Computed values

crystal & symmetry & system & functional & result \\
\hline
RbFeTaSe3 & P21/m & - & r2SCAN meta-GGA & E above hull 43 meV atom⁻¹; atomization energy per atom 4.44 eV per atom; mass density 6.37 g/cm³; E_form (SOC) -0.946 eV per atom \\
diopside (calcium magnesium metasilicate) & C2/c, no. 15 & pH: 7 & a Pourbaix diagram (r2SCAN, with tabulated energies of ions and oxides) & Pourbaix decomposition energy at pH 7 and 1.23 V 0.11 eV per atom; fraction of non-O, non-H atoms dissolved or released as gas at pH 7 and 1.23 V 100 %; V(O-containing solid products)/V(parent) at pH 7, E = 1.23 V 0.0 \\